Simulation summary

With HSE, we obtain for Ti5Cu3 [P4/mmm] (remark: without LO-TO splitting) a highest phonon wavenumber at q = 0 (without LO–TO splitting) of 309 cm^-1. With r²SCAN, we obtain for InAl$_3$PSb$_3$ [R3m, no. 160] (ε = -3% along [11$\bar{2}$0], all other strain components zero) (remark: without LO-TO splitting) a highest phonon wavenumber at q = 0 (without LO–TO splitting) of 432 cm^-1. With HISS, we obtain for tantalum niobium sulfide (TaNb$_5$S$_6$) [P$\bar{3}$1m, no. 162] (biaxial ε$_∥$ = +3%, (0001) plane) (remark: without LO-TO splitting) a highest phonon wavenumber at q = 0 (without LO–TO splitting) of 384 cm^-1. With r2SCANh, we obtain for Ti$_3$AlC$_2$ MAX phase (remark: without LO-TO splitting) a highest phonon wavenumber at q = 0 (without LO–TO splitting) of 684 cm^-1. As measured, it has a highest zone-centre phonon of 663 cm⁻¹ (by Raman scattering). Calculations on barium palladium fluoride (BaPd$_2$F$_8$) [C2/m, no. 12] with r²SCAN (remark: has imaginary modes; without LO-TO splitting) yield a highest phonon wavenumber at q = 0 (without LO–TO splitting) of 584 cm^-1. Calculations on indium gallium aluminum antimonide (In$_2$GaAlSb$_4$) [P$\bar{4}$m2, no. 115] with BEEF-vdW (remark: without LO-TO splitting) yield a highest phonon wavenumber at q = 0 (without LO–TO splitting) of 298 cm^-1. Calculations on Al$_3$GaS$_4$Se$_2$ [Cm, no. 8] (at the lattice parameters of Al$_3$InS$_4$Se$_2$) with GGA-PBEsol (remark: without LO-TO splitting) yield a highest phonon wavenumber at q = 0 (without LO–TO splitting) of 476 cm^-1. Calculations on gadolinium copper manganese germanide (GdCuMnGe$_2$) [I$\bar{4}$m2, no. 119] (biaxial ε$_∥$ = -2.4%, (100) plane) with r²SCAN (remark: without LO-TO splitting) yield a highest phonon wavenumber at q = 0 (without LO–TO splitting) of 279 cm^-1. With r²SCAN, we obtain for In6GaP7 [R3m] (remark: without LO-TO splitting) a highest phonon wavenumber at q = 0 (without LO–TO splitting) of 363 cm^-1. With r²SCAN, we obtain for yttrium scandium indium oxide (Y$_2$ScInO) [P4/mmm, no. 123] (remark: without LO-TO splitting) a highest phonon wavenumber at q = 0 (without LO–TO splitting) of 395 cm^-1. With LDA, we obtain for Hg2ZnSeTe2 [I-4m2] (remark: without LO-TO splitting) a highest phonon wavenumber at q = 0 (without LO–TO splitting) of 187 cm^-1. With optPBE-vdW, we obtain for TaCo$_2$ intermetallic [Fd$\bar{3}$m, no. 227] (remark: without LO-TO splitting) a highest phonon wavenumber at q = 0 (without LO–TO splitting) of 357 cm^-1. Calculations on BaPbCoGe2 [I4mm] with GGA-PBEsol (remark: without LO-TO splitting) yield a highest phonon wavenumber at q = 0 (without LO–TO splitting) of 221 cm^-1. Calculations on titanium cobalt palladium silicide (TiCo$_2$PdSi$_5$) [P3m1, no. 156] with PET-OMat-S (machine-learned potential) (remark: without LO-TO splitting) yield a highest phonon wavenumber at q = 0 (without LO–TO splitting) of 356 cm^-1. Calculations on magnesium manganese phosphide (MgMn$_2$P$_2$) [P$\bar{3}$m1, no. 164] with HSE (remark: doubtful; without LO-TO splitting) yield a highest phonon wavenumber at q = 0 (without LO–TO splitting) of 278 cm^-1. With MACE-MPA-0 (machine-learned potential), we obtain for Ti$_2$WFe$_3$ intermetallic [P4/mmm, no. 123] (remark: without LO-TO splitting) a highest phonon wavenumber at q = 0 (without LO–TO splitting) of 307 cm^-1. Calculations on Lu$_2$RuNi$_3$ intermetallic [R$\bar{3}$m, no. 166] (biaxial ε$_∥$ = -3.6%, (10$\bar{1}$0) plane) with PET-OMat-S (machine-learned potential) (remark: without LO-TO splitting) yield a highest phonon wavenumber at q = 0 (without LO–TO splitting) of 314 cm^-1. With r2SCAN+U+rVV10, we obtain for K2WBr6 [I4/m] (remark: without LO-TO splitting) a highest phonon wavenumber at q = 0 (without LO–TO splitting) of 214 cm^-1. With PET-OMat-S (machine-learned potential), we obtain for CaLaCeZn intermetallic [I4/mmm, no. 139] (remark: without LO-TO splitting) a highest phonon wavenumber at q = 0 (without LO–TO splitting) of 153 cm^-1. Calculations on Bi$_2$O$_2$Te [I4/mmm, no. 139] (biaxial ε$_∥$ = -1.6%, (001) plane) with r²SCAN (remark: without LO-TO splitting) yield a highest phonon wavenumber at q = 0 (without LO–TO splitting) of 415 cm^-1. With r2SCAN+D3(BJ), we obtain for C$_2$HgN$_2$S$_2$ [C2/m, no. 12] (under 1.5 GPa) (remark: without LO-TO splitting) a highest phonon wavenumber at q = 0 (without LO–TO splitting) of 2144 cm^-1. Measurements on C2HgN2S2 (C2/m) at ambient pressure find a highest zone-centre phonon of 2112 cm⁻¹ (Raman spectroscopy). With r2SCANh, we obtain for tetragonal BiOBr (remark: without LO-TO splitting) a highest phonon wavenumber at q = 0 (without LO–TO splitting) of 487 cm^-1. With r²SCAN, we obtain for cadmium boride (Cd$_2$B) [P$\bar{3}$m1, no. 164] (remark: without LO-TO splitting) a highest phonon wavenumber at q = 0 (without LO–TO splitting) of 589 cm^-1. With PET-OMAD-S+D3(BJ) (machine-learned potential), we obtain for Mg$_2$Al$_2$S$_2$Se$_3$ [P$\bar{3}$m1, no. 164] (-4.5% strain applied along the [1$\bar{1}$00] axis) (remark: without LO-TO splitting) a highest phonon wavenumber at q = 0 (without LO–TO splitting) of 575 cm^-1. Calculations on V$_5$Sn intermetallic [Cmmm, no. 65] with HSE (remark: without LO-TO splitting) yield a highest phonon wavenumber at q = 0 (without LO–TO splitting) of 339 cm^-1. Calculations on TiSiTe$_3$ [R$\bar{3}$, no. 148] with r2SCAN+rVV10 (remark: without LO-TO splitting) yield a highest phonon wavenumber at q = 0 (without LO–TO splitting) of 512 cm^-1. Calculations on zinc molybdenum oxide (ZnMoO$_4$) [C2/m, no. 12] with r²SCAN (remark: without LO-TO splitting) yield a highest phonon wavenumber at q = 0 (without LO–TO splitting) of 977 cm^-1. Experiment gives ZnMoO4 (P2/c) a highest zone-centre phonon of 878 cm⁻¹ (powder, FT-Raman). Calculations on MoNAs [Cmc2$_1$, no. 36] with PET-MAD-S 1.6 (machine-learned potential) (remark: without LO-TO splitting) yield a highest phonon wavenumber at q = 0 (without LO–TO splitting) of 620 cm^-1. With r²SCAN, we obtain for AgAlSiTe$_4$ [I$\bar{4}$, no. 82] (remark: without LO-TO splitting) a highest phonon wavenumber at q = 0 (without LO–TO splitting) of 357 cm^-1. With MACE-MPA-0 (machine-learned potential), we obtain for indium telluride (In$_2$Te) [R$\bar{3}$m, no. 166] (remark: without LO-TO splitting) a highest phonon wavenumber at q = 0 (without LO–TO splitting) of 110 cm^-1. Calculations on Hf$_3$Zn$_2$In intermetallic [P4/mmm, no. 123] (ε = +1% along [001], all other strain components zero) with r²SCAN (remark: without LO-TO splitting) yield a highest phonon wavenumber at q = 0 (without LO–TO splitting) of 181 cm^-1. Calculations on SrSn$_4$Se$_2$S$_3$ [Immm, no. 71] (at the lattice parameters of SrPb$_4$Se$_2$S$_3$) with r²SCAN (remark: without LO-TO splitting) yield a highest phonon wavenumber at q = 0 (without LO–TO splitting) of 199 cm^-1.